We ran r2SCAN on zinc-blende GaP (at a pressure of 0.5 GPa) and found that its calculated E_g is 1.90 eV. Experiment gives GaP (zincblende, F-43m) at ambient pressure a band gap of 2.25 eV (indirect). We ran PBEsol+DMFT at 600 K with U = 5.5 eV, paramagnetic on MnF3 (R-3) (u: 5.5, double counting: following, kelvin: 600) and found that its DMFT-calculated electronic gap of the paramagnet is 3.8 eV, its max. long-lived local moment m_z (DMFT, PM phase) is 4.8 Bohr magnetons and its largest equal-time local moment ⟨m_z²⟩^(1/2) from dynamical mean-field theory (DMFT) is 4.84 Bohr magnetons. We ran r2SCAN on SrCaTb3Si3 (#162) and found that its mean atomic volume is 26.7 Å^3/atom. We ran PBEsol on WMoGeSi (P3m1) and found that its lowest zone-centre optic mode frequency (negative when imaginary) is 162.4 1/cm, its phonon resistivity ρ_ph perpendicular to c at T = 300 K is 22.29 μΩ cm, its phonon-induced electrical resistivity in the c direction at 300 K is 10.92 μΩ cm, its EPC constant λ is 0.218 and its mean free path of electrons at 300 K is 12.45 nm. When Fe3Ir3Ga2 (#122) is calculated with r2SCAN, the total magnetic moment per atom is 1.21 μB per atom. When CaGeO2(OH)2 (#14) is calculated with PBE, the total magnetic moment per atom is 0.00 μB per atom. We ran r2SCAN on the (001) surface of α-Sr2VO4 (I4/mmm) (18.9 Å film) and found that its calculated E_g is 0.00 eV. As measured, Sr2VO4 (I4/mmm) has a band gap of 0.2 eV (film, optical conductivity). We ran PBE on LiMn6Ga2Ge4 (P6/mmm) and found that its highest magnetic moment on any atom is 2.20 Bohr magnetons, its μ_0M_s is 0.81 T, its absolute spin polarisation at the Fermi level is 2 % and its energy change from FM to the most stable non-FM ordering is 7 meV per magnetic atom. When wurtzite ZnS is calculated with AM05 (remark: without LO-TO splitting), the highest-frequency Γ mode without LO–TO splitting is 334 1/cm. Experiment gives ZnS (F-43m) a highest zone-centre phonon of 277 cm⁻¹ (Raman scattering at room temperature). We ran r2SCAN on SnB6O4N4 (#5) and found that its mean atomic volume is 10.7 Å^3/atom. When KScH3 (Pm-3m) is calculated with r2SCAN (remark: the magnetic order is undecided), the highest magnetic moment on any atom is 0.17 Bohr magnetons, the μ_0M_s is 0.00 T, the absolute spin polarisation at the Fermi level is 0.0 % and the energy change from FM to the most stable non-FM ordering is -3 meV per magnetic atom. We ran LAK on Mg4AgAu3Sb4 (#215) (remark: doubtful: it includes the strain energy of another functional's geometry) and found that its excess enthalpy over a mechanical mixture of F-43m MgAgSb and F-43m MgAuSb is 2.017 meV per atom.